We ran HSE06 on Na3SrEu2BiSb2 (space group Amm2) and found that its calculated band gap E_g is 1.16 eV.

We ran HSE06 on LiGdNiGe (space group F-43m) and found that its calculated band gap E_g is 0.78 eV.

When Ca2PN3 (space group Cmc2_1) is calculated with r²SCAN, the calculated band gap E_g is 2.71 eV.

When Sr6Fe5O15 (space group P1) is calculated with r2SCAN+U, the calculated band gap E_g is 0.73 eV.

When RbKCa2Sb2 (space group P4mm) is calculated with TPSSh, the calculated band gap E_g is 2.16 eV.

When Bi4In2S9 (space group P-3c1) is calculated with HSE06, the calculated band gap E_g is 1.26 eV.

We ran HSE06 on Rb3PdF5 (space group P4/mbm) and found that its calculated band gap E_g is 4.71 eV.

We ran HISS on CrTi3P4 (space group P2/m) (remark: not the ground state) and found that its calculated band gap E_g is 0.00 eV.

When CuBiW2O8 (space group P1) (-1% biaxial strain in the (001) plane) is calculated with PBEsol, the calculated band gap E_g is 1.23 eV. As measured, unstrained CuBiW2O8 (P1) has a band gap of 1.97 eV (powder, band-edge photoluminescence).

When PoSeS (space group P21/m) is calculated with HSE06, the calculated band gap E_g is 0.95 eV.

We ran GW (G0W0@r2SCAN) on AgInSiS4 (space group I-4) and found that its calculated band gap E_g is 3.20 eV.

We ran HSE06 on TaOBrCl2 (space group C2/m) and found that its calculated band gap E_g is 3.75 eV.

We ran HSE06 on Hf3ZrRh2 (space group P4/mmm) (on the lattice of Hf3TaRh2) and found that its calculated band gap E_g is 0.00 eV.

When Bi8Se9 (space group R-3m) is calculated with HSE06, the calculated band gap E_g is 0.00 eV.

We ran HSE06 on YAgS2 (space group P2/m) and found that its calculated band gap E_g is 2.99 eV.

We ran HSE06 on RaRe2O8 (space group P-3m1) and found that its calculated band gap E_g is 5.51 eV.